Calculated properties

Calculations on a 2D sheet of orthorhombic ordered GaSe0.75S0.25 (Pmc2_1, no. 26) (1L nanosheet) with rVV10 yield a cleavage energy of 0.3 J/m².
With r2SCAN+rVV10, we obtain for tetragonal Sr2RhPt3Bi4 (P-4m2, no. 115) a states at the Fermi level per eV per atom of its element (Sr 4d) of 0.42, a states at the Fermi level per eV per atom of its element (Rh 4d) of 1.11, a states at the Fermi level per eV per atom of its element (Pt 5d) of 0.35, a states at the Fermi level per eV per atom of its element (Bi 6s) of 0.060 and a states at the Fermi level per eV per atom of its element (Bi 6p) of 0.49.
Calculations on tetragonal ordered Sn0.5Si0.5As (I-42d, no. 122) with AM05 yield a density of states within about 0.2 eV of the Fermi level of 0.122 states/eV per atom.
Calculations on a (010) slab of monoclinic ordered In0.8Ga0.2As0.6Sb0.4 (Cm, no. 8) (t_film = 4.4 Å) with SOGGA (remark: doubtful: it includes the strain energy of another functional's geometry) yield a surface energy of 0.4 J/m².
With r2SCAN, we obtain for PtTiO4 (I41md) a nearest neighbours (Ti–O) of 1.93 Å and a nearest neighbours (Pt–O) of 1.99 Å.
With r2SCAN, we obtain for orthorhombic Pd4SnAs (Pnma, no. 62) a resistivity times mean free path along worst axis of 23.4 ×10⁻¹⁶ Ω m².
With r2SCAN, we obtain for orthorhombic Mg3Ir2P2 (Cmcm, no. 63) a net moment of 0.0 μB per atom.
Calculations on rhombohedral Na3Ag3As2 (R-3m, no. 166) with Hartree-Fock yield a calculated band gap of 5.7 eV.
With HSE06, we obtain for orthorhombic La3ScSe6 (Pnnm, no. 58) a calculated least direct gap of 0.87 eV and a calculated band gap with spin-orbit coupling of 0.81 eV.
Calculations on cubic Hf6NiPt (Pm-3, no. 200) with LDA yield a density of states within about 0.2 eV of the Fermi level of 1.168 states/eV per atom.
With HSE06, we obtain for a N(Te) center in tetragonal CsNaTe (P4/nmm, no. 129) a transition level above valence band (+2/+1) of 0.63 eV, a transition level below conduction band (+2/+1) of 2.26 eV, a transition level above valence band (+1/0) of 1.17 eV, a transition level below conduction band (+1/0) of 1.72 eV, a transition level above valence band (0/-1) of 2.60 eV and a transition level below conduction band (0/-1) of 0.29 eV.
Calculations on monoclinic Ca3Ga2Si2 (C2/m, no. 12) with r2SCAN yield a volume of 24 Å³ per atom.
With HSE12s, we obtain for MnCo2Al (Fm-3m) (+1.6% biaxial strain in the (001) plane, other dimensions held) a net moment of 2.0 μB per atom. In the lab, unstrained MnCo2Al (Fm-3m) shows a saturation moment per atom of 1 μB.
With r2SCAN, we obtain for monoclinic Ca2Mn2C2N (C2/m, no. 12) a density of 4.00 g/cm³, an energy above competing phases of 68 meV/atom, a cohesive energy of 4.78 eV/atom and a states at Fermi level of 0.14 per eV per atom.
With r2SCAN, we obtain for a (001) slab of orthorhombic Ca3InN3 (Cmcm, no. 63) (t_film = 10.0 Å) a surface electron affinity of 3.0 eV.
Calculations on a V(O) center in orthorhombic Mg2SiO4 (Cmc2_1, no. 36) (Wyckoff position 4a (0, 0.29, 0.64)) with HSE06 (remark: further charges may be stable) yield a transition level above valence band (+2/+1) of 3.77 eV, a transition level below conduction band (+2/+1) of 2.97 eV, a transition level above valence band (+1/0) of 3.94 eV and a transition level below conduction band (+1/0) of 2.80 eV.
With HSE06, we obtain for tetragonal CdGeBi2 (I-42d, no. 122) (in the unit cell of CdPbBi2) a density of states within about 0.2 eV of the Fermi level of 0.077 states/eV per atom.
Calculations on trigonal Pu3TeCl7 (P3m1, no. 156) with r2SCAN+rVV10 yield an electron density of states mass of 13 m_e, an effective density of conduction states at 300 K of 1.2e+21 per cm³, a distance to the next conduction band of its spin of 0.00 eV, a distance to the conduction bottom of the other spin of 1.64 eV, a hole density of states mass of 26 m_e and an effective density of valence states at 300 K of 3.3e+21 per cm³.
With r2SCAN+rVV10, we obtain for monoclinic BaGa2GeS6 (C2/c, no. 15) an electron density of states mass of 0.97 m_e, an effective density of conduction states at 300 K of 2.4e+19 per cm³, a distance to the next conduction band of 0.28 eV, a hole mass of 1.2 m_e, a hole density of states mass of 1.4 m_e and an effective density of valence states at 300 K of 3.9e+19 per cm³.
With vdW-DF-cx, we obtain for L12 FePt3 (remark: not the ground state) a density of states within about 0.4 eV of the Fermi level of 1.118 states/eV per atom, a spin polarisation near the Fermi level of -41.62 % and a largest spin moment on one atom of 3.204 μB. As measured, it has an ordered moment of 3.3 μB (for Fe, neutron diffraction).
Calculations on LaIrPdSi2 (I-4m2) with r2SCAN yield a quadrupole coupling size (Pd) of 28.2 MHz, a highest NQR line (Pd) of 8.46 MHz and a field gradient's asymmetry (Si) of 0.98.
Calculations on orthorhombic Sc2NiAl (Pmm2, no. 25) with PET-OMat-S (machine-learned potential) (remark: without LO-TO splitting) yield a top optical phonon of 352 cm⁻¹.
With r2SCAN+rVV10, we obtain for monoclinic C12H9FN2O (Cc, no. 9) an energy above hull of 257 meV/atom, a cohesive energy of 5.24 eV/atom and a density of 1.47 g/cm³.
Calculations on a neutral N interstitial in SrMgAlSn2 (I-4m2) (45-atom cell) with HSE06 yield a density of states within about 0.4 eV of the Fermi level of 0.293 states/eV per atom.
Calculations on a neutral Mg-on-Zr antisite in MgZr2Sn (I4/mmm) (36-atom cell) with HSEsol yield a density of states within about 0.4 eV of the Fermi level of 0.515 states/eV per atom.
Calculations on tetragonal La2Ni3ZnSi4 (P-4m2, no. 115) with anisotropic Eliashberg theory in r2SCAN yield a superconducting temperature by anisotropic Eliashberg theory in r2SCAN, with any correction for spin-orbit coupling of 0.1 K.
With r2SCAN+rVV10, we obtain for RbKSrCl4 (I4mm) a volume of 36 Å³ per atom.
With r2SCAN, we obtain for trigonal CuMnRhO6 (P-31c, no. 163) a calculated least direct gap of 0.13 eV.
Calculations on monoclinic La6Ni2Ru (P2_1/c, no. 14) with r2SCAN yield a field gradient Vzz (Ni) of -6.09 ×10²¹ V/m², a field gradient's asymmetry (Ni) of 0.41, a quadrupole coupling size (Ni) of 23.9 MHz, a highest NQR line (Ni) of 12.3 MHz, a field gradient Vzz (Ru) of -2.54 ×10²¹ V/m² and a field gradient's asymmetry (Ru) of 0.98.
With OFR2, we obtain for trigonal SrMg2N2 (P-3m1, no. 164) a calculated band gap of 2.0 eV.
Calculations on HfTe5 (Cmcm) with r2SCAN+rVV10 yield a mean phonon frequency (Hf) of 120 cm-1 and a mean phonon frequency (Te) of 101 cm-1.
Calculations on tetragonal Si7C (P-4m2, no. 115) (-2.4% equibiaxial strain in (110), other strain components zero) with GFN1-xTB (tight binding) yield a calculated band gap of 0.0 eV.